Within r2SCAN+U, Pd3NiNa4O8 [No. 12] is found to have a net magnetic moment μ of 0.00 μB/atom.
Within r2SCAN+rVV10, cadmium germanium nitride [No. 92] is found to have a net magnetic moment μ of 0.00 μB/atom.
CaFe2O4-type Ru2NaO4 was studied in r²SCAN, where its net magnetic moment μ equals 0.00 μB/atom.
the iridium(IV) fluoride (100) surface [No. 43] (9.4 Å slab) was studied in r²SCAN, where its net magnetic moment μ equals 0.40 μB/atom.
Within r2SCAN+U, Mn3La2SrO9 [No. 165] is found to have a net magnetic moment μ of 0.73 μB/atom.
Bi2GaZr2Sb [No. 115] was studied in r²SCAN, where its net magnetic moment μ equals 0.00 μB/atom.
Within r²SCAN, Pt5VP [No. 123] is found to have a net magnetic moment μ of 0.30 μB/atom.
Within SCAN+rVV10, Mn2MoB4 [No. 71] is found to have a net magnetic moment μ of 0.61 μB/atom.
Within r²SCAN, InSr2LiB4O10 [No. 14] is found to have a net magnetic moment μ of 0.00 μB/atom.
Within r²SCAN, the Fe2Sr2BaO6 (101) surface [No. 139] (11.3 Å slab) (remark: not the ground state) is found to have a net magnetic moment μ of 0.88 μB/atom.
Within r2SCAN+U, FeSr2BaO5 [No. 71] is found to have a net magnetic moment μ of 0.44 μB/atom.
Within r²SCAN, Fe2VNb [No. 123] (remark: doubtful) is found to have a net magnetic moment μ of 0.43 μB/atom.
gallium iron oxide [No. 194] (FM configuration) was studied in r2SCAN-L, where its net magnetic moment μ equals 1.00 μB/atom. Measurements on FeGaO3 (orthorhombic Pc2_1n, Pna21) find a saturation moment per atom of 0.09 μB (ceramic, 5 K, vibrating sample magnetometry).
Rh3TaLa2As4 [No. 115] was studied in r²SCAN, where its net magnetic moment μ equals 0.08 μB/atom.
Within r2SCAN+rVV10, RbTl2CeI8 [P-1] is found to have a net magnetic moment μ of 0.02 μB/atom.
IrRh2Y3 [No. 123] was studied in r²SCAN, where its net magnetic moment μ equals 0.03 μB/atom.
cadmium osmate [No. 227] was studied in r²SCAN, where its net magnetic moment μ equals 0.00 μB/atom.
beta-Zr2N2S was studied in HSE06, where its net magnetic moment μ equals 0.00 μB/atom.
MoNbTi2Se8 [No. 8] was studied in HSE06, where its net magnetic moment μ equals 0.09 μB/atom.
Within r²SCAN, ScCuS2 [No. 156] is found to have a net magnetic moment μ of 0.00 μB/atom.
Ta3CuO8 [No. 51] was studied in r2SCANh, where its net magnetic moment μ equals 0.00 μB/atom.
Cu3WTi4 [No. 123] was studied in WC, where its net magnetic moment μ equals 0.25 μB/atom.
RhLiNa2H4 [No. 63] was studied in r²SCAN, where its net magnetic moment μ equals 0.00 μB/atom.
In4MnMgSe8 [No. 160] was studied in r²SCAN (remark: not the ground state), where its net magnetic moment μ equals 0.36 μB/atom.
Within TASK, the (110) surface of TiRuFeGe [F-43m] (4.2 Å film) (remark: doubtful) is found to have a net magnetic moment μ of 0.39 μB/atom.
TaNb3V [C2/m] was studied in r²SCAN, where its net magnetic moment μ equals 0.00 μB/atom.
ZnCoHfSc [No. 99] (spin-polarized, FM) was studied in TASK (remark: doubtful), where its net magnetic moment μ equals 0.18 μB/atom.
Within r2SCAN+rVV10, CrVO4-type thallic phosphate is found to have a net magnetic moment μ of 0.00 μB/atom.
Within PBEsol, CrCsTe2 [No. 160] (biaxially strained by +0.5% in the (0001) plane) is found to have a net magnetic moment μ of 0.75 μB/atom.
Pd4Pt3Co [No. 12] was studied in r2SCAN+rVV10, where its net magnetic moment μ equals 0.55 μB/atom.
NaAgAl2Se4 [I-4] was studied in r²SCAN, where its net magnetic moment μ equals 0.00 μB/atom.
Re2WSi5 [No. 123] was studied in r²SCAN, where its net magnetic moment μ equals 0.00 μB/atom.